Calculated properties

rhombohedral Zn3Ba3AsP2H3 in R3 was studied in r2SCAN, where its static dielectric constant ε_0 equals 16.0.
tetragonal La-Pd-Ag-Sn compound LaPdAgSn2 in P4/nmm was studied in r2SCAN (remark: metallic, and in good metals electrons carry most of the heat), where its B/G equals 2.84, its v_l equals 3.93 km s⁻¹, its shear sound velocity equals 1.92 km s⁻¹, its mean sound velocity v_m equals 2.16 km s⁻¹, its T_Debye equals 224 K and its amorphous limit of the lattice thermal conductivity equals 0.53 W m-1 K-1.
Within r2SCAN, rhombohedral Li4NCl in R-3m is found to have an averaged Li self-IFC of 70 N/m, an averaged N self-IFC of 155 N/m and an averaged Cl self-IFC of 49 N/m.
Within HSE06, orthorhombic potassium gold iodide K4AuI3 in Cmmm is found to have a calculated bandgap energy of 3.69 eV.
orthorhombic Au-Ti-Cu compound Au4TiCu in Amm2 (1 + 1 superlattice) was studied in SevenNet-l3i5 (machine-learned potential), where its enthalpy of formation equals -0.19 eV atom⁻¹.
Within r2SCAN with HSE06 band edges, Mg incorporated on the Tb sublattice in monoclinic terbium orthotantalate (TbTaO4) in C2/c (in the growth that favours it most) (remark: further charges may be stable) is found to have a formation energy (E_F = E_g/2) of 0.61 eV.
rhombohedral Ca3K3IO8 in R-3m was studied in r2SCAN + SOC, where its energy separation of the spin-split valence bands equals 0.00 meV, its spin-splitting parameter α of the valence band equals 0.00 eV Å, its conduction-band spin splitting equals 0.00 meV and its spin-splitting coefficient α for conduction electrons equals 0.00 eV Å.
orthorhombic Sc-Pd compound ScPd in Cmcm was studied in r2SCAN, where its CIELAB lightness L* equals 76, its CIE 1976 a* coordinate equals 1, its CIE b* equals 9 and its chroma C* equals 9.
Within HSE06, Rb2TlVOF5 in I4mm is found to have a calculated min. direct gap of 4.21 eV and a bandgap calculated with spin–orbit coupling (SOC) of 4.19 eV.
black orthorhombic caesium lead iodide was studied in LDA, where its enthalpy of formation equals -0.99 eV atom⁻¹. In experiments on CsPbI3 (Pnma), the formation enthalpy is -1.117 eV/atom (solution calorimetry in DMSO).
Within r2SCAN + SOC, Co4Ni8Rh in C2/m is found to have a magnetocrystalline energy of 0.023 meV per magnetic atom, a κ (magnetic hardness) of 0.53, a BH_max limit of 277 kJ/m³ and a spin part of the magnetisation of 1.18 T.
tetragonal lanthanum palladium aluminum silicide La2Pd4Al3Si in P-4m2 (+2.4% biaxial strain in the (100) plane) was studied in rMS-RPBEl, where its electronic density of states near the Fermi level (within about 0.2 eV) equals 0.631 states/eV per atom, its strain energy equals 10.79 meV per atom and its avg. in-plane stress (+ = tension) equals 3.706 GPa.
trigonal dicesium cerium hexachloride (Cs2CeCl6) in P-3m1 was studied in r2SCAN + SOC, where its intrinsic carrier density at 900 K equals 5.3e+16 per cm³.
tetragonal Pd-Ag-Au compound Pd4AgAu5 in P4/mmm was studied in r2SCAN, where its product of resistivity and electron mean free path along the least favourable axis equals 16.7 ×10⁻¹⁶ Ω m².
Within HSE06, triclinic Cu2AgGeF8 in P-1 is found to have a calculated bandgap energy of 0.51 eV.
Within PBEsol, tetragonal Ti-Rh-Ag-Al compound TiRhAg2Al8 in P422 is found to have a cell volume per atom of 16.9 Å³ per atom.
Within r2SCAN+rVV10 with HSE06 band edges, a K vacancy defect in rhombohedral potassium neodymium sulfide KNdS2 in R-3m (remark: further charges may be stable; 4f levels left out) is found to have a (1+/1-) CTL above the VBM of 0.41 eV and a (1+/1-) CTL below the CBM of 2.71 eV.
Within r2SCAN + SOC, cubic IrSbTe in P213 (remark: The undoped crystal's own electrons and holes change the coefficient by 10 μV/K or more up to 10¹⁸ per cm³ at 900 K, and the second set's often at heavier doping and lower temperature too. Those values hang on the gap, and on giving electrons and holes the same relaxation time. r2SCAN usually makes a gap too narrow. HSE06 gives these bands a gap of 1.22 eV) is found to have an intrinsic conductivity normalised by the relaxation time τ at 600 K of 0.0018 ×10¹⁸ per Ω m s and an intrinsic conductivity normalised by the relaxation time τ at 900 K of 0.056 ×10¹⁸ per Ω m s.
monoclinic beryllium arsenide BeAs2 in C2/c (+0.8% biaxial strain in the (001) plane) was studied in HSE06, where its cell volume per atom equals 18.9 Å³ per atom.
MgZrZn in P4/nmm (+1.2% biaxial strain in the (001) plane) was studied in PET-MAD-S 1.6 (machine-learned potential) (remark: doubtful: it relaxed to a cell whose proportions differ from the given one's by over 8%), where its cell volume per atom equals 19.8 Å³ per atom.
Within r2SCAN, monoclinic Ac2CN2S2 in C2/m (at 600 K) is found to have a frequency at 50% cumulative lattice thermal conductivity of 46 cm^-1 and a frequency at 90% cumulative lattice thermal conductivity of 98 cm^-1.
monoclinic rubidium strontium protactinium sulfide Rb2SrPaS4 in P2/m was studied in r2SCAN+rVV10 shifted to the HSE06 gap, where its principal index of refraction at λ = 589 nm with vibration direction 34° from c equals 2.07, its refractive index at 589 nm for light polarized along b equals 2.16 and its refractive index at 589 nm in a direction 17° from the a axis equals 2.27.
tetragonal Ta-Be-Al compound Ta4BeAl in P4/mcc was studied in r2SCAN, where its magnetic moment per atom equals 0.00 μB/atom.
Within isotropic Eliashberg theory in r2SCAN, monoclinic Hf6CN5 in C2/m is found to have an isotropic Eliashberg T_c of 3.8 K.
cubic thallium neptunium fluoride Tl3NpF8 in Pm-3m was studied in r2SCAN, where its electron effective mass m* equals 12.00 m₀.
Mobile holes (h⁺) in hexagonal lanthanum trifluoride (LaF3) in P63/mmc was studied in r2SCAN + SOC, where its Seebeck coefficient S at T = 600 K and doping concentration 1e+18 cm⁻³ equals 714 μV K⁻¹, its Seebeck coefficient S at T = 600 K and doping concentration 1e+19 cm⁻³ equals 516 μV K⁻¹, its Seebeck coefficient S at T = 600 K and doping concentration 1e+20 cm⁻³ equals 320 μV K⁻¹ and its Seebeck coefficient S at T = 600 K and doping concentration 1e+21 cm⁻³ equals 144 μV K⁻¹.
Within r2SCAN, BaAu4In2 in I4/mcm is found to have an abs(C_Q) for In of 203 MHz and a max. NQR freq. (In) of 33.8 MHz.
Within r2SCAN+rVV10, monoclinic C15H17NO2 in P21 is found to have a calculated min. direct gap of 3.69 eV.
Within r2SCAN+rVV10, triclinic In-Sn-Bi compound In7SnBi2 in P-1 is found to have a calculated bandgap energy of 0.00 eV.
Within r2SCAN, triclinic ordered Ge0.3125Si0.6875 in P1 is found to have an E_hull of 7 meV per atom, a crystal binding energy relative to isolated atoms of 4.41 eV atom⁻¹ and a D_calc of 3.34 g/cc.
Within r2SCAN, MgSeO4 in I-4 (+1.5% biaxial strain in the (001) plane, other dimensions held) is found to have a min. optical phonon freq. at Γ (imag. as negative) of 95.45 cm^-1, an average high-frequency dielectric constant of 2.079, a long-wavelength refractive index n_∞ averaged over polarisation directions of 1.442 and a linear birefringence (e-ray index minus o-ray index) of 0.003.
Within EAM (force field), MoPt2Cu in P4/mmm is found to have a min. optical phonon freq. at Γ (imag. as negative) of 71.83 cm^-1.